Calculated properties

r2SCAN+rVV10 run on HfYCa₂Sb₄ (P2/m, no. 10) finished: energy above the convex hull = 38 meV/atom, cohesive energy per atom = 4.37 eV atom⁻¹, total DOS at the Fermi energy = 0.29 per eV per atom, band-structure Sommerfeld coefficient γ_band = 5.44 mJ/(mol K²), density ρ = 5.94 g/cm^3, formation energy E_f calculated with spin–orbit coupling (SOC) = -1.048 eV atom⁻¹
r2SCAN+rVV10 run on USb2 (P4/nmm) finished: energy above the convex hull = 0.0 meV/atom, cohesive energy per atom = 4.39 eV atom⁻¹, total DOS at the Fermi energy = 0.57 per eV per atom, band-structure Sommerfeld coefficient γ_band = 4.02 mJ/(mol K²), density ρ = 9.71 g/cm^3, formation energy E_f calculated with spin–orbit coupling (SOC) = -0.539 eV atom⁻¹ [measured: Sommerfeld coefficient 12.48 mJ/(mol K²) (powder, adiabatic calorimetry), density 10.04 g/cm³ (tetragonal), formation enthalpy -0.607 eV per atom (at 298 K, from a table of recommended values)]
r2SCAN+DMFT at 600 K with a fixed double counting run on La2NiGa (P21/m) finished: smaller of the magnetic-ion shares of the valence and conduction band edge states in DMFT, taken as 0 when no gap exists or a wide band sets it = 0.00 %, electronic heat capacity coefficient by DMFT = 7.16 mJ/(mol K²)
PBEsol+DMFT run on CuCo₃Cr₂ (P4/mmm, no. 123) finished: γ = 26.976 mJ/(mol K²)